DFT results

With DFT-PBEsol, we obtain for zinc hafnium oxide (Zn6HfO8) (space group Fm-3m) an elastic stiffness coefficient c44 of 71.48 GPa, a ν_VRH of 0.335, a polycrystalline longitudinal elastic wave velocity v_l of 5.561 km/s, a S-wave velocity of the polycrystalline material of 2.768 km/s and a Debye characteristic temperature from elastic data of 420.5 K.

With PET-MAD-S 1.6 (machine-learned potential), we obtain for SrAu2GaSn (space group I-4m2) an elastic stiffness coefficient c44 of 21.54 GPa, a ν_VRH of 0.384, a polycrystalline longitudinal elastic wave velocity v_l of 3.096 km/s, a S-wave velocity of the polycrystalline material of 1.343 km/s and a Debye characteristic temperature from elastic data of 157.5 K.

With DFT-r2SCAN, we obtain for wurtzite CdSe an elastic stiffness coefficient c44 of 12.93 GPa, a ν_VRH of 0.368, a polycrystalline longitudinal elastic wave velocity v_l of 3.611 km/s, a S-wave velocity of the polycrystalline material of 1.651 km/s and a Debye characteristic temperature from elastic data of 180.3 K. In experiments on CdSe (P63mc), the C44 is 13.4 GPa, the Poisson's ratio is 0.38 (polycrystal, 295 K, from pulse-echo speeds of sound), the longitudinal speed of sound is 3.86 km/s (single crystal, 300 K, piezoelectrically active mode), the transverse speed of sound is 1.59 km/s and the Debye temperature is 182 K.

Calculations on calcium zirconium oxide (CaZrO3) (space group R3c) with rigid-ion Morse (force field) yield an elastic stiffness coefficient c44 of 111.9 GPa, a ν_VRH of 0.295, a polycrystalline longitudinal elastic wave velocity v_l of 8.202 km/s, a S-wave velocity of the polycrystalline material of 4.424 km/s and a Debye characteristic temperature from elastic data of 620.7 K.

Calculations on Mg5ZnS2Te4 (space group P3m1) with PET-MAD-S 1.6 (machine-learned potential) yield an elastic stiffness coefficient c44 of 12.43 GPa, a ν_VRH of 0.333, a polycrystalline longitudinal elastic wave velocity v_l of 4.180 km/s, a S-wave velocity of the polycrystalline material of 2.092 km/s and a Debye characteristic temperature from elastic data of 227.7 K.

Calculations on intermetallic VIn4 (space group Im-3m) with DFT-PBEsol yield an elastic stiffness coefficient c44 of 43.05 GPa, a largest local magnetic moment (spin contribution) of 0.753 Bohr magnetons, a ν_VRH of 0.251, a polycrystalline longitudinal elastic wave velocity v_l of 4.156 km/s, a S-wave velocity of the polycrystalline material of 2.398 km/s and a Debye characteristic temperature from elastic data of 273.3 K.

Calculations on cadmium mercury zinc sulfide (CdHg4Zn3S8) (space group P3m1) with Stillinger-Weber (force field) yield an elastic stiffness coefficient c44 of 24.59 GPa, a ν_VRH of 0.337, a polycrystalline longitudinal elastic wave velocity v_l of 4.405 km/s, a S-wave velocity of the polycrystalline material of 2.183 km/s and a Debye characteristic temperature from elastic data of 256.7 K.

Calculations on NaKSe (space group P4/nmm) with vdW-DF-cx yield an elastic stiffness coefficient c44 of 0.10 GPa.

With DFT (LDA), we obtain for zinc tin selenide (Zn2SnSe4) (space group I-42m) an elastic stiffness coefficient c44 of 33.03 GPa, a ν_VRH of 0.258, a polycrystalline longitudinal elastic wave velocity v_l of 3.630 km/s, a S-wave velocity of the polycrystalline material of 2.074 km/s and a Debye characteristic temperature from elastic data of 237.3 K.

With DFT-r2SCAN, we obtain for indium bismuth arsenide (In2BiAs) (space group P-4m2) an elastic stiffness coefficient c44 of 25.51 GPa, a ν_VRH of 0.304, a polycrystalline longitudinal elastic wave velocity v_l of 3.360 km/s, a S-wave velocity of the polycrystalline material of 1.783 km/s and a Debye characteristic temperature from elastic data of 184.4 K.

Calculations on CdIn2GeSb4 (space group I-42m) with DFT-r2SCAN yield an elastic stiffness coefficient c44 of 29.79 GPa, a maximum zone-centre vibrational frequency of the computational cell of 210.2 cm-1, a ν_VRH of 0.285, a polycrystalline longitudinal elastic wave velocity v_l of 3.654 km/s, a S-wave velocity of the polycrystalline material of 2.004 km/s and a Debye characteristic temperature from elastic data of 206.5 K.

With DFT-PBEsol, we obtain for NaLiMgCoF6 (space group R3) an elastic stiffness coefficient c44 of 35.97 GPa, a maximum zone-centre vibrational frequency of the computational cell of 491.4 cm-1, a largest local magnetic moment (spin contribution) of 2.620 Bohr magnetons, a ΔH_mix relative to Li2MgCoF6 (R3) and Na2MgCoF6 (R3) of 14.07 meV atom⁻¹, a ν_VRH of 0.305 and a polycrystalline longitudinal elastic wave velocity v_l of 5.942 km/s.

With PET-OMAD-S (machine-learned potential), we obtain for Al3N2As (space group P6_3mc) an elastic stiffness coefficient c44 of 50.01 GPa, a ν_VRH of 0.324, a polycrystalline longitudinal elastic wave velocity v_l of 7.172 km/s, a S-wave velocity of the polycrystalline material of 3.662 km/s and a Debye characteristic temperature from elastic data of 509.9 K.

Calculations on MgY2Al (space group Fm-3m) with DFT-PBEsol yield an elastic stiffness coefficient c44 of 61.53 GPa, a ν_VRH of 0.234, a polycrystalline longitudinal elastic wave velocity v_l of 5.238 km/s, a S-wave velocity of the polycrystalline material of 3.086 km/s and a Debye characteristic temperature from elastic data of 352.4 K.

Calculations on intermetallic TiWIr6 (space group P-6m2) with SevenNet-0 (machine-learned potential) yield an elastic stiffness coefficient c44 of 84.88 GPa, a ν_VRH of 0.372, a polycrystalline longitudinal elastic wave velocity v_l of 4.713 km/s, a S-wave velocity of the polycrystalline material of 2.127 km/s and a Debye characteristic temperature from elastic data of 291.2 K.

With PET-MAD-S 1.6 (machine-learned potential), we obtain for cadmium zinc aluminum oxide (CdZnAl4O8) (space group R3m) an elastic stiffness coefficient c44 of 57.80 GPa, a ν_VRH of 0.329, a polycrystalline longitudinal elastic wave velocity v_l of 7.711 km/s, a S-wave velocity of the polycrystalline material of 3.896 km/s and a Debye characteristic temperature from elastic data of 602.1 K.